Task: estimate the r2SCAN+rVV10 result for Rb2MgGeSe4 (C2).
Answer: calculated smallest direct gap 2.47 eV

Task: estimate the r²SCAN result for LuPb3 (I4/mmm).
Answer: mean atomic volume 28.3 A^3/atom

Task: estimate the GGA-PBEsol result for cubic tantalum carbide (external pressure of 2 GPa).
Answer: electronic DOS in a window of about ±0.2 eV centered on the Fermi energy 0.305 states/eV per atom, avg. Fermi velocity vF 9.878 10⁵ m/s, arithmetic mean of the Voigt and Reuss shear moduli 232.1 GPa, E_Hill 572.0 GPa, C11 793.3 GPa and C12 136.9 GPa
Measurements on TaC (B1, Fm-3m) at ambient pressure find a C11 of 595 GPa (single crystal, ultrasonics) and a C12 of 150 GPa (single crystal, neutron data). Measurements on TaC (Fm-3m) at ambient pressure find a shear modulus of 221 GPa and a Young's modulus of 560 GPa.

Task: estimate the r²SCAN result for Gd3 In1 Pt2 Y2 (I-42m).
Answer: crystallographic density Dx 9.07 g cm⁻³, formation energy ΔEcp relative to the most competing phases 8 meV atom⁻¹, E_coh 5.13 eV atom⁻¹ and DOS at the Fermi level 0.78 per eV per atom

Task: estimate the GGA-PBE result for Al7 As2 Sb5 (R3m).
Answer: formation energy from the elements -0.23 eV atom⁻¹

Task: estimate the PBE+D3(BJ) result for ordered ZnS0.5Se0.5 (P-4m2).
Answer: mean atomic volume 21.0 A^3/atom

Q: What does HSEsol give for As1 Cs1 Cu2 (Fd-3m)?
A: The formation energy from the elements is -0.12 eV atom⁻¹.

Q: What does r²SCAN give for N1 O2 Pr1 Zr1 (P21/c)?
A: The lattice thermal conductivity along the most conductive direction at 300 K (BTE, r2SCAN) is 5.93 W/mK, the MFP below which phonons contribute 50% of κ_lat at 300 K (r²SCAN, BTE) is 65.7 nm, the direction-averaged phonon thermal conductivity of the isotopically pure crystal at 300 K from the Boltzmann transport equation with r2SCAN is 5.43 W/mK and the four-phonon contribution to the total scattering rate of heat-carrying phonons at 300 K (BTE, r2SCAN) is 6 %.

Task: estimate the GW (G₀W₀@PBE) result for brucite (MgH2O2) (external pressure of 6 GPa).
Answer: calculated E_gap 8.11 eV

Q: What does GGA-PBE give for Cu1 K1 Se4 Tb2 (Cmcm) (remark: 4f moments left out)?
A: The magnetization M is 0.00 Bohr magnetons per atom.

Q: What does r2SCAN+rVV10 give for cesium magnesium iodide (P63/mmc)?
A: The magnetization M is 0.00 Bohr magnetons per atom.

Q: What does DD-r2SCANH with spin-orbit coupling give for RbSnF3 (R3m)?
A: The bandgap difference (lowest direct − fundamental, DD-r2SCANH) is 0.00 eV.

Q: What does HSE give for In2PoSe2 (R3m)?
A: The calculated E_gap is 0.00 eV.

Task: estimate the r²SCAN result for Cu3 Ni3 Sn2 (Pm) (strained +3% in shear between [010] and [001]).
Answer: calculated E_gap 0.00 eV

Task: estimate the r2SCAN+rVV10 result for ordered In2Te0.5Se2.5 (P1).
Answer: formation energy from the elements -0.62 eV atom⁻¹

Q: What does r2SCAN+U give for FeF4 (Fdd2)?
A: The μ0M is 0.00 T and the energy of the lowest non-ferromagnetic order relative to the ferromagnetic state is -9.5 meV per magnetic atom.

Q: What does GGA-PBE give for Fe6Si2P (P-62m)?
A: The largest atom-resolved magnetic moment is 2.23 Bohr magnetons, the μ0M is 1.27 T, the spin polarization ratio at the Fermi energy (absolute value) is 73 % and the energy of the lowest non-ferromagnetic order relative to the ferromagnetic state is 78.9 meV per magnetic atom.

Task: estimate the r²SCAN result for H1 N2 Ti3 (R3m).
Answer: crystallographic density Dx 5.00 g cm⁻³, E_coh 5.84 eV atom⁻¹ and DOS at the Fermi level 0.385 per eV per atom

Task: estimate the GGA-PBEsol result for rocksalt sodium bromide (remark: without LO-TO splitting).
Answer: top zone-centre optical mode 137 cm-1
Experiment gives NaBr (Fm-3m) a highest zone-centre phonon of 135 cm⁻¹ (film, far-infrared transmission).

Q: What does PET-OMat-S (machine-learned potential) give for Al2 Cu1 Ni1 (P4/mmm)?
A: The lowest optical phonon frequency at Γ (imaginary shown as negative) is 145.2 cm-1.

Q: What does HSE give for defect chalcopyrite CdAl2Te4?
A: The calculated smallest direct gap is 2.52 eV.

Q: What does GGA-PBEsol give for aluminum arsenide (uniaxially strained by +4.5% along [001], zero transverse strain) (remark: without LO-TO splitting)?
A: The top zone-centre optical mode is 337 cm-1.
Experiment gives unstrained AlAs (zinc blende, F-43m) a highest zone-centre phonon of 363 cm⁻¹ (Raman).

Q: What does r²SCAN give for Na2NiF6 (P321)?
A: The magnetization M is 0.00 Bohr magnetons per atom.

Q: What does r²SCAN give for SeO2 (Ama2)?
A: The hydrostatic piezoelectric coefficient dh is 34.5 pC/N, the largest shear component of the piezoelectric tensor dij is 156.5 pC/N and the max. thickness-shear k² is 46.7 %.

Task: estimate the HSE06 with spin-orbit coupling result for Bi1 Cs1 F4 (Pnma).
Answer: valence-band-edge valley splitting calculated with HSE06 0.000 meV

Task: estimate the PBEsol result for Cu: the Cu(111) surface with 1 Cu, 2 O and 1 S added, structure f76d63.
Answer: E − E_initial -0.74 eV

Task: estimate the isotropic Eliashberg theory in PBEsol result for H1 S1 Zr1 (P-6m2).
Answer: superconducting transition temperature from isotropic Eliashberg theory 32.1 K

Q: What does r²SCAN give for Sr2(PO4)I (P21/c)?
A: The STH binding energy is 0.61 eV and the position of the hole polaron level relative to the valence band edge is 1.87 eV.

Q: What does PBEsol+DMFT at 1200 K with a fixed double counting give for Co5 Ni1 Pt2 (P4/mmm) (double counting: fixed, kelvin: 1200)?
A: The magnetic-ion character at the poorer band edge in DMFT, set to 0 if gapless or if a wide band determines the gap is 0.0 %.

Task: estimate the r2SCAN, of the electrons alone, at long wavelengths result for Ag1 P2 S6 Sc1 (P-31c).
Answer: birefringence Δn 0.517 and RI 2.479

Q: What does r²SCAN give for mercuric fluoride (Fm-3m) (external pressure of 1.5 GPa) (remark: doubtful)?
A: The calculated E_gap is 1.44 eV.

Q: What does r²SCAN give for Na3TiPt2 (P4/mmm)?
A: The magnetization M is 0.00 Bohr magnetons per atom.